Formula; Symmetry; Case; Functional; Remark; top zone-centre optical mode [cm⁻¹]; lab value
Al2Ru5Nb2Ti; P4/mmm, tetragonal; -; MACE-MPA-0 (machine-learned potential); without LO-TO splitting; 347; -
SnZn3; R-3m, rhombohedral; -; GGA-PBEsol; without LO-TO splitting; 202; -
Ni5P4O16; P-1, triclinic; -; r2SCAN+U; without LO-TO splitting; 1206; -
Rb2SF4Br2; I4/mmm; -; GGA-PBEsol; without LO-TO splitting; 482; -
CdZn3S4; P-43m; -; r²SCAN; without LO-TO splitting; 324; -
LiRhS2; P-3m1; -; r2SCAN+D3(BJ)-ATM; without LO-TO splitting; 329; -
Ga5AlN3Sb3; Cm; -; GGA-PBEsol; without LO-TO splitting; 692; -
Cu3Mg2As; R-3m, rhombohedral; -; HSE; without LO-TO splitting; 274; -
Ca3As2P; P-62m, hexagonal; -; r2SCAN+rVV10; without LO-TO splitting; 411; -
PbHg2S3; Cc; on the lattice of CdHg2S3; PET-OMat-S (machine-learned potential); "doubtful: a control may not isolate what it is meant to, or may not be quite as described; without LO-TO splitting"; 344; -
scheelite-type strontium chromate; -; -; r²SCAN; without LO-TO splitting; 948; SrCrO4 (P21/c): highest zone-centre phonon 970 cm⁻¹ (single crystal, Raman spectroscopy)
AgCuSc2O4; P-6m2; -; r²SCAN; without LO-TO splitting; 723; -
Ca2(O2)Br3; C2/m; -; r2SCAN+rVV10; without LO-TO splitting; 1161; -
rutile-type ruthenium(IV) oxide; -; -; r²SCAN; without LO-TO splitting; 707; highest zone-centre phonon 716 cm⁻¹ (rutile, single crystal, B2g, highest of Raman-active modes only, Raman scattering)
ZrNa2Br6; Fm-3m, cubic; -; r²SCAN; without LO-TO splitting; 232; -
LiBeBO3; P21/c; -; PBE0; without LO-TO splitting; 1462; -